| Compound | Space group | Method | Computed VBM–CBM gap [eV] | measured |
|---|---|---|---|---|
| chalcopyrite AgAlSe2 | I-42d, No. 122 | B3PW91 | 2.46 | band gap 2.55 eV |